The (10-14) surface of FeIn(BO3)2 (space group R-3) was studied in r²SCAN+U, where its surface formation energy equals 0.88 J m⁻².

An atomically thin sheet of As<sub>2</sub>Se<sub>3</sub> (under an in-plane biaxial strain of +1.2%) was studied in HSE06@PBE, where its electron affinity equals 4.40 eV.

Within r²SCAN+SOC, n-type carriers in yttrium tantalum oxide YTaO<sub>4</sub> (space group P2<sub>1</sub>/c) is found to have a Seebeck coefficient S at T = 900 K and doping concentration 1e+18 cm⁻³ of -802 μV K⁻¹, a Seebeck coefficient S at T = 900 K and doping concentration 1e+19 cm⁻³ of -604 μV K⁻¹, a Seebeck coefficient S at T = 900 K and doping concentration 1e+20 cm⁻³ of -405 μV K⁻¹ and a Seebeck coefficient S at T = 900 K and doping concentration 1e+21 cm⁻³ of -208 μV K⁻¹.

Within revPBE, NaAl11O17 (space group P63/mmc) is found to have an isotropic modulus of rigidity of 67.9 GPa, a polycrystalline Young's modulus E of 176 GPa, an isotropic Poisson ratio ν of 0.297, an elastic tensor component C<sub>11</sub> of 301 GPa, an elastic tensor component C<sub>12</sub> of 120 GPa and an elastic tensor component C<sub>13</sub> of 59.5 GPa. In experiments on it, the Young's modulus is 210 GPa (β-Al2O3), the Poisson's ratio is 0.25 (β-Al2O3), the C11 is 351 GPa (beta alumina, single crystal, optical interferometry) and the C12 is 143 GPa (beta alumina, single crystal, inelastic neutron scattering).

ZrTeS (space group C2/m) was studied in r²SCAN+rVV10, where its elastic modulus c<sub>46</sub> equals -11.1 GPa.

Within MACE-MPA-0 (machine-learned potential), the Sr-Ag-In compound Sr<sub>2</sub>AgIn<sub>3</sub> (space group Cm) is found to have a Voigt–Reuss–Hill shear modulus of 18.28 GPa, a VRH-averaged elastic modulus E of 46.12 GPa, a Poisson's ratio (Voigt–Reuss–Hill average) of 0.262, a polycrystalline longitudinal sound velocity of 3.094 km s⁻¹, a speed of sound (shear waves, polycrystal) of 1.758 km s⁻¹ and a θ<sub>D</sub>^el of 188.6 K.

Within r²SCAN and r²SCAN+rVV10, the calcium magnesium antimonide Ca<sub>2</sub>MgSb<sub>2</sub> (space group Cmc2<sub>1</sub>) is found to have an index of refraction for a-polarized light of 3.048, a refractive index for light polarized along the b axis of 3.060 and a n (E ∥ c) of 3.009.

Within r²SCAN, ordered Hf<sub>0.5</sub>Zr<sub>0.5</sub>O<sub>2</sub> (space group P-1) is found to have a shear modulus of elasticity of 97.5 GPa, an E of 251 GPa, a Poisson ratio (ν) of 0.29, a D<sub>calc</sub> of 7.92 g/cc, a bulk modulus −V(∂P/∂V) of 186 GPa and a universal anisotropic index of 0.65.

the V-Ga compound V<sub>2</sub>Ga<sub>5</sub> (space group P4/mbm) was studied in r²SCAN, where its formation enthalpy equals -0.30 eV atom⁻¹. Experiment gives it a formation enthalpy of -116 kJ/mol, or -0.172 eV/atom (powder, 298 K, direct synthesis calorimetry).

Substitutional I in C (space group Fd-3m) was studied in r²SCAN with HSE06 band edges, where its 300 K emission peak width (FWHM) for capture of a CBM electron by the +2 charge state equals 0.48 eV.

(NH4)2PtCl6 (space group Fm-3m, cubic) was studied in r²SCAN+rVV10, where its computed minimum direct energy gap equals 1.91 eV and its bandgap calculated with spin–orbit coupling (SOC) equals 1.78 eV.

Na<sub>2</sub>Ba<sub>2</sub>B<sub>10</sub>O<sub>19</sub>H<sub>2</sub> (space group C2) was studied in r²SCAN shifted to the HSE06 gap, where its RI (long-wavelength limit) equals 1.62, its ε<sub>∞</sub> equals 2.63, its real part of the complex refractive index at 589 nm equals 1.63, its optical birefringence (λ → ∞) equals 0.024, its birefringence at a wavelength of 589 nm equals 0.025 and its Abbe number equals 82.

Within SevenNet-0 (machine-learned potential), SnLu<sub>4</sub>SiS<sub>2</sub> (space group I-4m2) is found to have a formation enthalpy of -1.28 eV atom⁻¹.

ThSi2-type YSi2 (space group I41/amd) (+1% biaxial strain in the (001) plane) was studied in HISS, where its computed band-gap energy equals 0.00 eV. Experiment gives unstrained YSi2 (phase not stated) a band gap of 0 eV (metallic, no gap).

CsF (space group Fm-3m) (on the lattice of TlF) was studied in HSE06, where its computed band-gap energy equals 6.98 eV. Experiment gives unstrained CsF (rocksalt, Fm-3m) a band gap of 9.9 eV.

Te at the I position in Bi<sub>2</sub>DyO<sub>4</sub>I (space group P4/mmm) was studied in HSE06 (remark: 4f levels left out), where its E(1+/0) - E<sub>VBM</sub> equals 0.51 eV, its E<sub>CBM</sub> - E(1+/0) equals 1.66 eV, its E(0/1-) - E<sub>VBM</sub> equals 1.13 eV and its E<sub>CBM</sub> - E(0/1-) equals 1.04 eV.